TlYS2 (R-3m) by PBEsol → lowest optical-branch frequency at the BZ center (negative for an imaginary mode) 50.80 1/cm, lattice thermal conductivity (κ<sub>xx</sub> + κ<sub>yy</sub> + κ<sub>zz</sub>)/3 at room temperature 2.173 W/m·K, phonon thermal conductivity κ<sub>ph</sub> in the plane normal to c at room temperature 2.482 W/m·K, c-axis lattice thermal conductivity at room temperature 1.553 W/m·K, Tr(κ<sub>L</sub>)/3 at room temperature with zero isotopic mass variance 2.180 W/m·K
ZrNbCN (P3m1, no. 156) by PBEsol → lowest optical-branch frequency at the BZ center (negative for an imaginary mode) 189.6 1/cm, phonon-induced electrical resistivity parallel to the basal plane at room temperature 27.90 μΩ cm, e-ph resistivity at room temperature (I ∥ c) 13.40 μΩ cm, EPC constant λ 0.277, 300 K electron mean free path 12.28 nm
ordered AlSe<sub>0.5</sub>S<sub>0.5</sub> (Pmn2<sub>1</sub>, no. 31) by PBE → lowest optical-branch frequency at the BZ center (negative for an imaginary mode) 67.59 1/cm, average electronic part of the relative permittivity 6.260, polarization-averaged long-wavelength refractive index 2.502
CsK<sub>2</sub>P (Fm-3m, no. 225) by PBEsol → lowest optical-branch frequency at the BZ center (negative for an imaginary mode) 67.96 1/cm, optical birefringence (extraordinary minus ordinary) 0.000
zinc-blende ZnSe, +2.4% biaxial strain in the (001) plane by PET-MAD-S 1.6 (machine-learned potential) → lowest optical-branch frequency at the BZ center (negative for an imaginary mode) 200.1 1/cm, lattice thermal conductivity (κ<sub>xx</sub> + κ<sub>yy</sub> + κ<sub>zz</sub>)/3 at room temperature 18.54 W/m·K, phonon thermal conductivity κ<sub>ph</sub> in the plane normal to c at room temperature 18.69 W/m·K, c-axis lattice thermal conductivity at room temperature 18.24 W/m·K, Tr(κ<sub>L</sub>)/3 at room temperature with zero isotopic mass variance 19.84 W/m·K; vs expt.: unstrained ZnSe (F-43m): thermal conductivity = 18 W/(m K) (300 K, CVD material), thermal conductivity = 18 W/(m K) (polycrystal, CVD); unstrained ZnSe (sphalerite, F-43m): thermal conductivity = 19 W/(m K)
Be (P63/mmc) by PBEsol → lowest optical-branch frequency at the BZ center (negative for an imaginary mode) 471.8 1/cm, phonon-induced electrical resistivity parallel to the basal plane at room temperature 3.201 μΩ cm, e-ph resistivity at room temperature (I ∥ c) 4.203 μΩ cm, 300 K electron mean free path 60.89 nm; vs expt.: resistivity = 3.22 μΩ cm (single crystal, in the basal plane, 293 K, 99.99 wt% pure), resistivity = 4.19 μΩ cm (along c, 293 K, critical evaluation of published data)
CaCl2-type calcium bromide (Pnnm, no. 58) by PET-OMAD-S (machine-learned potential) → lowest optical-branch frequency at the BZ center (negative for an imaginary mode) 35.33 1/cm
cadmium chloride (R-3m, no. 166) by PBE+D3(BJ) → lowest optical-branch frequency at the BZ center (negative for an imaginary mode) 125.7 1/cm, lattice thermal conductivity (κ<sub>xx</sub> + κ<sub>yy</sub> + κ<sub>zz</sub>)/3 at room temperature 2.344 W/m·K, phonon thermal conductivity κ<sub>ph</sub> in the plane normal to c at room temperature 3.101 W/m·K, Tr(κ<sub>L</sub>)/3 at room temperature with zero isotopic mass variance 2.360 W/m·K
Ga<sub>2</sub>Al<sub>2</sub>P<sub>3</sub>As (P3m1, no. 156) by PBEsol → lowest optical-branch frequency at the BZ center (negative for an imaginary mode) 59.33 1/cm, lattice thermal conductivity (κ<sub>xx</sub> + κ<sub>yy</sub> + κ<sub>zz</sub>)/3 at room temperature 45.20 W/m·K, phonon thermal conductivity κ<sub>ph</sub> in the plane normal to c at room temperature 50.68 W/m·K, c-axis lattice thermal conductivity at room temperature 34.24 W/m·K, Tr(κ<sub>L</sub>)/3 at room temperature with zero isotopic mass variance 46.32 W/m·K
Ti<sub>2</sub>RuAl (P4/mmm, no. 123) by PET-OMat-S (machine-learned potential) → lowest optical-branch frequency at the BZ center (negative for an imaginary mode) 175.6 1/cm
YPt<sub>2</sub>Sn (Fm-3m, no. 225) by LDA → lowest optical-branch frequency at the BZ center (negative for an imaginary mode) 41.25 1/cm
titanium dicarbide (P6/mmm, no. 191), on the lattice of TiB2 by PBEsol → lowest optical-branch frequency at the BZ center (negative for an imaginary mode) -533.6 1/cm
CdGeN2 (R-3m) by PBE+D3(BJ) → lowest optical-branch frequency at the BZ center (negative for an imaginary mode) 104.3 1/cm
TaNbMo (P3m1, no. 156) by r2SCAN → lowest optical-branch frequency at the BZ center (negative for an imaginary mode) 138.7 1/cm
Mg<sub>2</sub>CdSn<sub>2</sub>S<sub>5</sub> (I4/mmm, no. 139) by PET-OMat-S (machine-learned potential) → lowest optical-branch frequency at the BZ center (negative for an imaginary mode) 38.77 1/cm
lithium cyanamide (I4/mmm, no. 139), +5.4% shear strain between [100] and [001] by PBEsol → lowest optical-branch frequency at the BZ center (negative for an imaginary mode) 284.6 1/cm, lattice thermal conductivity (κ<sub>xx</sub> + κ<sub>yy</sub> + κ<sub>zz</sub>)/3 at room temperature 15.73 W/m·K, phonon thermal conductivity κ<sub>ph</sub> in the plane normal to c at room temperature 16.80 W/m·K, Tr(κ<sub>L</sub>)/3 at room temperature with zero isotopic mass variance 16.00 W/m·K
L12 PtCu<sub>3</sub>, +2.4% uniaxial strain along [001] by PBEsol → lowest optical-branch frequency at the BZ center (negative for an imaginary mode) 136.4 1/cm, phonon-induced electrical resistivity parallel to the basal plane at room temperature 3.561 μΩ cm, e-ph resistivity at room temperature (I ∥ c) 3.728 μΩ cm, EPC constant λ 0.170, 300 K electron mean free path 27.71 nm; vs expt.: unstrained PtCu3 (Pm-3m): resistivity = 2.7 μΩ cm (298 K, ordered, phonon part only)
α-sodium aluminate (R-3m, no. 166) by PBEsol → lowest optical-branch frequency at the BZ center (negative for an imaginary mode) 199.7 1/cm, lattice thermal conductivity (κ<sub>xx</sub> + κ<sub>yy</sub> + κ<sub>zz</sub>)/3 at room temperature 21.52 W/m·K, phonon thermal conductivity κ<sub>ph</sub> in the plane normal to c at room temperature 26.35 W/m·K, c-axis lattice thermal conductivity at room temperature 11.85 W/m·K, Tr(κ<sub>L</sub>)/3 at room temperature with zero isotopic mass variance 21.53 W/m·K
ordered AlP<sub>0.75</sub>As<sub>0.25</sub> (P-4m2, no. 115) by PBEsol → lowest optical-branch frequency at the BZ center (negative for an imaginary mode) 92.47 1/cm, average electronic part of the relative permittivity 8.637, lattice thermal conductivity (κ<sub>xx</sub> + κ<sub>yy</sub> + κ<sub>zz</sub>)/3 at room temperature 42.66 W/m·K, phonon thermal conductivity κ<sub>ph</sub> in the plane normal to c at room temperature 48.16 W/m·K, c-axis lattice thermal conductivity at room temperature 31.66 W/m·K, Tr(κ<sub>L</sub>)/3 at room temperature with zero isotopic mass variance 42.66 W/m·K
HfVB<sub>2</sub> (P4/mmm, no. 123) by SevenNet-0 (machine-learned potential) → lowest optical-branch frequency at the BZ center (negative for an imaginary mode) 103.8 1/cm
Ge3Si (R3m), +1.2% shear strain between [0001] and [11-20] by PET-OMat-S (machine-learned potential) → lowest optical-branch frequency at the BZ center (negative for an imaginary mode) 66.08 1/cm
ordered HgS<sub>0.5</sub>Se<sub>0.5</sub> (P3m1, no. 156) by vdW-DF → lowest optical-branch frequency at the BZ center (negative for an imaginary mode) 18.91 1/cm
half-Heusler LiMgP (F-43m) by PBEsol → lowest optical-branch frequency at the BZ center (negative for an imaginary mode) 305.7 1/cm
calcium fluoride (Fm-3m, no. 225) by PBEsol → lowest optical-branch frequency at the BZ center (negative for an imaginary mode) 254.0 1/cm, average electronic part of the relative permittivity 2.313, lattice thermal conductivity (κ<sub>xx</sub> + κ<sub>yy</sub> + κ<sub>zz</sub>)/3 at room temperature 9.511 W/m·K, Tr(κ<sub>L</sub>)/3 at room temperature with zero isotopic mass variance 9.557 W/m·K, polarization-averaged long-wavelength refractive index 1.521, optical birefringence (extraordinary minus ordinary) 0.000; vs expt.: electronic permittivity = 2.06 (fluorite, above 10^12 Hz), thermal conductivity = 10 W/(m K) (295 K), refractive index = 1.434 (at 589 nm); CaF2 (Fm-3m): size of the birefringence = 0.0025 (evaporated film, from columnar microstructure, optic axis normal to film)
NbWSi<sub>4</sub> (F222, no. 22) by PET-MAD-S 1.6 (machine-learned potential) → lowest optical-branch frequency at the BZ center (negative for an imaginary mode) 181.6 1/cm
NiCuAl2 (P4/mmm) by PBEsol → lowest optical-branch frequency at the BZ center (negative for an imaginary mode) 151.9 1/cm, phonon-induced electrical resistivity parallel to the basal plane at room temperature 5.735 μΩ cm, e-ph resistivity at room temperature (I ∥ c) 6.374 μΩ cm, EPC constant λ 0.238, 300 K electron mean free path 22.42 nm
AuCu3-type ScGa<sub>3</sub>, -2.25% biaxial strain in the (111) plane by r2SCAN → lowest optical-branch frequency at the BZ center (negative for an imaginary mode) 125.1 1/cm
YGa<sub>2</sub> (P6/mmm, no. 191), +2.4% biaxial strain in the (0001) plane by PBEsol → lowest optical-branch frequency at the BZ center (negative for an imaginary mode) 38.16 1/cm
ZrSe2 (P-3m1), -2% uniaxial strain along [1-100] by GFN1-xTB (tight binding) (remark: doubtful: it relaxed to a cell whose proportions differ from the given one's by over 8%) → lowest optical-branch frequency at the BZ center (negative for an imaginary mode) 127.6 1/cm
RuIrAgCu (P3m1) by PBEsol → lowest optical-branch frequency at the BZ center (negative for an imaginary mode) 59.04 1/cm, phonon-induced electrical resistivity parallel to the basal plane at room temperature 11.99 μΩ cm, e-ph resistivity at room temperature (I ∥ c) 16.82 μΩ cm, EPC constant λ 0.399, 300 K electron mean free path 6.686 nm
BAl<sub>2</sub>P<sub>2</sub>As (I-4m2, no. 119) by PBE+D3 → lowest optical-branch frequency at the BZ center (negative for an imaginary mode) 97.58 1/cm
HfZrCN (P4/mmm) by PBE → lowest optical-branch frequency at the BZ center (negative for an imaginary mode) 181.8 1/cm